DFT results

SevenNet-0 (machine-learned potential) predicts that ordered Sc0.5In0.5N [P4/nmm] has a G_VRH of 91.49 GPa, an aggregate Young's modulus Y (VRH) of 234.8 GPa, a second-order elastic constant C11 of 323.9 GPa, a second-order elastic constant C12 of 101.0 GPa, a second-order elastic constant C13 of 131.1 GPa and a second-order elastic constant C33 of 253.7 GPa.
DFT (PBEsol) gives Al3NAs2 [I-4m2] a G_VRH of 46.53 GPa, an aggregate Young's modulus Y (VRH) of 120.0 GPa, a second-order elastic constant C11 of 179.3 GPa, a second-order elastic constant C12 of 56.29 GPa and a second-order elastic constant C13 of 72.80 GPa.
PET-OMat-S (machine-learned potential) predicts that MoWGe [R3m] has a G_VRH of 63.42 GPa, an aggregate Young's modulus Y (VRH) of 168.2 GPa, a second-order elastic constant C11 of 215.7 GPa, a second-order elastic constant C12 of 91.33 GPa, a second-order elastic constant C13 of 133.4 GPa and a second-order elastic constant C33 of 390.4 GPa.
PET-OMAD-S (machine-learned potential) gives scandium monosulphide [P6_3/mmc] a G_VRH of 54.98 GPa, an aggregate Young's modulus Y (VRH) of 138.8 GPa, a second-order elastic constant C11 of 142.7 GPa, a second-order elastic constant C12 of 49.40 GPa, a second-order elastic constant C13 of 85.46 GPa and a second-order elastic constant C33 of 169.2 GPa.
PET-OMat-S (machine-learned potential) gives PtRuZrSi2 [I-4m2] a G_VRH of 85.19 GPa, an aggregate Young's modulus Y (VRH) of 221.8 GPa, a second-order elastic constant C11 of 290.8 GPa, a second-order elastic constant C12 of 157.9 GPa, a second-order elastic constant C13 of 112.0 GPa and a second-order elastic constant C33 of 331.7 GPa.
Experiment gives TaB2 (P6/mmm) a shear modulus of 228 GPa (powder) and a Young's modulus of 551 GPa (powder). PET-OMAD-S (machine-learned potential) predicts that AlB2-type TaB2 [P6/mmm] has a G_VRH of 182.0 GPa, an aggregate Young's modulus Y (VRH) of 445.2 GPa, a second-order elastic constant C11 of 521.4 GPa, a second-order elastic constant C12 of 123.1 GPa, a second-order elastic constant C13 of 190.2 GPa and a second-order elastic constant C33 of 373.1 GPa.
DFT (PBEsol) predicts that BAlP2 [R3m] has a G_VRH of 72.19 GPa, an aggregate Young's modulus Y (VRH) of 177.2 GPa, a second-order elastic constant C11 of 198.2 GPa, a second-order elastic constant C12 of 48.24 GPa and a second-order elastic constant C13 of 52.95 GPa.
PET-OMAD-S (machine-learned potential) gives In3BP4 [P-43m] a G_VRH of 39.46 GPa, an aggregate Young's modulus Y (VRH) of 101.7 GPa, a frequency of the highest optical mode at Γ in the computed cell of 543.3 cm^-1, a formation energy referenced to the F-43m phases of InP and BP of 184.4 meV atom⁻¹, a Hill-averaged Poisson ratio of 0.289 and an estimated Vickers hardness (empirical correlation) of 5.958 GPa.
PET-OMAD-S (machine-learned potential) gives ZnPbTe2 [R-3m] a G_VRH of 17.80 GPa, an aggregate Young's modulus Y (VRH) of 47.67 GPa, a second-order elastic constant C11 of 67.34 GPa, a second-order elastic constant C12 of 38.57 GPa, a second-order elastic constant C13 of 38.34 GPa and a second-order elastic constant C33 of 81.06 GPa.
DFT (PBEsol) predicts that antifluorite dilithium sulfide [Fm-3m] has a G_VRH of 33.66 GPa, an aggregate Young's modulus Y (VRH) of 79.89 GPa, a second-order elastic constant C11 of 86.08 GPa, a second-order elastic constant C12 of 20.70 GPa and a second-order elastic constant C44 of 34.33 GPa.
MACE-MPA-0 (machine-learned potential) gives magnesium tin nitride [R3m] a G_VRH of 56.62 GPa, an aggregate Young's modulus Y (VRH) of 148.2 GPa, a second-order elastic constant C11 of 219.8 GPa, a second-order elastic constant C12 of 91.66 GPa, a second-order elastic constant C13 of 70.20 GPa and a second-order elastic constant C33 of 258.3 GPa.
DFT (PBEsol) gives Al2InN3 [P3m1] a G_VRH of 84.97 GPa, an aggregate Young's modulus Y (VRH) of 219.2 GPa, a second-order elastic constant C11 of 307.6 GPa, a second-order elastic constant C12 of 107.9 GPa and a second-order elastic constant C13 of 88.65 GPa.
MACE-MPA-0 (machine-learned potential) predicts that GaCo2Nb [P4/mmm] has a G_VRH of 69.41 GPa, an aggregate Young's modulus Y (VRH) of 184.8 GPa, a second-order elastic constant C11 of 252.7 GPa, a second-order elastic constant C12 of 129.7 GPa, a second-order elastic constant C13 of 156.2 GPa and a second-order elastic constant C33 of 254.0 GPa.
PET-OMAD-S (machine-learned potential) gives half-Heusler CdLiN [F-43m] a G_VRH of 30.30 GPa, an aggregate Young's modulus Y (VRH) of 81.98 GPa, a second-order elastic constant C11 of 193.6 GPa, a second-order elastic constant C12 of 42.47 GPa, a second-order elastic constant C44 of 14.63 GPa and a Hill-averaged Poisson ratio of 0.353.
MACE-MPA-0 (machine-learned potential) gives LaYRu4Sb4 [C2/m] a G_VRH of 32.49 GPa, an aggregate Young's modulus Y (VRH) of 88.88 GPa, a Hill-averaged Poisson ratio of 0.368, a longitudinal acoustic velocity (polycrystalline average) of 4.229 km s⁻¹, a polycrystalline transverse sound velocity of 1.934 km s⁻¹ and a Debye characteristic temperature from elastic data of 233.8 K.
When Se (P3121) is measured, the shear modulus is 9.2 GPa (hexagonal, 300 K, Voigt-Reuss-Hill average of measured single-crystal constants), the Young's modulus is 24 GPa and the Poisson's ratio is 0.27 (trigonal, isotropic value calculated from elastic data). rev-vdW-DF2 predicts that trigonal elemental selenium has a G_VRH of 15.80 GPa, an aggregate Young's modulus Y (VRH) of 38.95 GPa, a total-energy difference E − E_P3221 of -0.06 meV atom⁻¹ and a Hill-averaged Poisson ratio of 0.232.